First-principles data

We ran DFT (r2SCAN) on Mn3Co6Sn2As [Cmmm] and found that its volume is 12.7 Å³ per atom. When BaHgO2 [P21212] is calculated with r2SCAN+rVV10, the density is 7.87 g/cm³ and the cohesive energy is 3.94 eV/atom. When α-Si3N4 [P31c] is calculated with hybrid DFT (HSE06), the computed least direct gap is 6.21 eV, the density is 3.19 g/cm³ and the energy above competing phases is -509 meV/atom. In the lab, it shows an optical gap of 5.6 eV (powder, diffuse reflectance edge) and a density of 3.17 g/cm³ (trigonal). When rhombohedral WTiC [R3m] is calculated with DFT (r2SCAN), the formation energy is -0.44 eV per atom. We ran DFT (r2SCAN) on tetragonal TiAlRu2 [P4/mmm] and found that its formation energy is -0.83 eV per atom. We ran r2SCAN linear response, Monte Carlo on CoZnH3 [Pm-3m] and found that its Néel temperature by linear response is 808 K. We ran DFT (r2SCAN) on rhombohedral Tl4PbO3 [R3m] and found that its formation energy is -0.72 eV per atom. We ran DFT (PBE) on trigonal TaMoCN [P3m1] and found that its volume is 10.7 Å³ per atom. When SrWSe4 [I41/a] is calculated with DFT (PBEsol), the mean electron effective mass is 0.77 electron masses. We ran DFT (PBEsol) on tetragonal BaCaTl [I4mm] and found that its net magnetic moment is 0.00 μB per atom. When a freestanding sheet of trigonal SnSSe [P3m1] (3 layers) is calculated with DFT (LDA), the cleavage energy is 0.19 J/m². When kesterite Cu2ZnGeTe4 is calculated with HSEsol, the computed least direct gap is 0.85 eV, the density is 6.07 g/cm³ and the energy above competing phases is -9 meV/atom. In experiments on Cu2ZnGeTe4 (stannite, I-42m), the density is 6.067 g/cm³ (300 K, X-ray). We ran r2SCAN+rVV10, for the best-conducting or the mean polarisation on rhombohedral BeTi3N4 [R3m] and found that its energy of the lowest plasmon for the best-conducting or the mean polarisation is 1.95 eV. We ran DFT (r2SCAN) on rhombohedral SbNOF6 [R3] and found that its density is 3.50 g/cm³ and its cohesive energy is 3.58 eV/atom. When rock-salt NaCl [Fm-3m] (+1.5% biaxial strain in the (001) plane) is calculated with DFT (r2SCAN), the energy relative to the unstrained cell is 1.264 meV/atom and the mean in-plane stress, positive in tension is 0.948 GPa. We ran DFT (PBEsol) on hexagonal K3Ba2Cu2 [P-6m2] and found that its net magnetic moment is 0.00 μB per atom. When tetragonal LiCu2TaSe4 [I-42m] (element: Li) is calculated with PET-MAD, harmonic (on a structure that the potential relaxed and DFT didn't), the lowest optical phonon at Γ (negative if imaginary) by a learned potential is 75 cm⁻¹, the highest phonon at Γ without the LO shift by a learned potential is 352 cm⁻¹, the lowest phonon among the waves that double the cell (negative if imaginary) by a learned potential is 15 cm⁻¹, the most imaginary phonon (negative, or 0 if there is none) by a learned potential is 0 cm⁻¹, the top of the phonon spectrum by a learned potential is 361 cm⁻¹ and the mean phonon frequency by a learned potential is 166 cm⁻¹. When the (11-20) trigonal ordered Mg0.5Hg0.5Se surface [P3m1] (6.4 Å film) is calculated with WC, the surface electron affinity is 3.97 eV. When rhombohedral KInS2 [R-3m] is calculated with a calculation of effective masses (r2SCAN on HSE06's structure, without spin-orbit coupling), the hole mass in the lightest direction is 0.63 mₑ, the hole mass in the heaviest direction is 6.68 mₑ, the holes' distance to the next band at their edge is 0.44 eV, the least vertical distance from the electrons' band to the next, near its edge, in r2SCAN is 1.98 eV and the holes' least distance to the next band, among the states near their edge is 0.00 eV. When trigonal Li3Sn3AsP2 [P31m] is calculated with DFT (r2SCAN) (remark: without LO-TO splitting), the highest zone-center phonon frequency is 302 cm⁻¹. When tetragonal Mo2Al3 [I4/mmm] is calculated with PET-OMAD-S (machine-learned potential), the shear modulus (Hill average) is 58.63 GPa, the Young's modulus (Hill average) is 154.9 GPa, the elastic constant C11 is 179.5 GPa, the elastic constant C12 is 149.4 GPa, the elastic constant C13 is 95.67 GPa and the elastic constant C33 is 256.7 GPa. We ran PBEsol with the coupling to phonons on hexagonal RaPdHg [P63/mmc] and found that its Sommerfeld coefficient γ is 3.16 mJ/(mol K²). When KLiSe [P4/nmm] (-0.75% biaxial strain in the (110) plane) is calculated with DFT (PBEsol), the lowest optical phonon at the zone centre (negative if imaginary) is 92.17 cm⁻¹, the mean lattice thermal conductivity at 300 K is 3.970 W/(m K), the lattice thermal conductivity across the c axis at 300 K is 4.760 W/(m K), the lattice thermal conductivity along the c axis at 300 K is 2.393 W/(m K) and the mean lattice thermal conductivity at 300 K with a single isotope of each element is 4.217 W/(m K). When alpha-GeTe [R3m] is calculated with DFT (PBEsol), the elastic Debye temperature is 254.2 K. When it is measured, the Debye temperature is 205 K (trigonal, distorted NaCl, calorimetric, three-dimensional Debye fit, 50 K to room temperature). When hexagonal TaAl5 [P6322] is calculated with DFT (r2SCAN), the volume is 15.9 Å³ per atom. When orthorhombic Mg2ZrNi9B6 [C222] is calculated with a learned potential, quasi-harmonic to first order, on a structure that the potential relaxed and DFT didn't, the thermal expansion along c at 300 K by a learned potential is 9.6 10⁻⁶/K. When hexagonal diamond Si is calculated with SCC-DFTB (tight binding), the energy relative to the diamond structure is 9.84 meV/atom. When orthorhombic AlBN2 [Pmc21] is calculated with rev-vdW-DF2 (remark: doubtful: it includes the strain energy of another functional's geometry), the energy of mixing from AlN and BN in the P63mc structure is 249.0 meV/atom. When TaRuSi [Pnma] is calculated with DFT (PBE), the net magnetic moment is 0.00 μB per atom. We ran DFT (r2SCAN) on TmMg5Tl3 [I4mm] and found that its density is 7.10 g/cm³, its energy above competing phases is 70 meV/atom and its states at Fermi level is 0.39 per eV per atom. We ran DFT (PBEsol) on cubic ordered Al0.25Ga0.75P [P-43m] and found that its computed band gap is 1.48 eV. When the (11-20) rhombohedral PbSnSSe surface [R3m] (6.3 Å film) is calculated with hybrid DFT (HSE06), the computed band gap is 0.62 eV.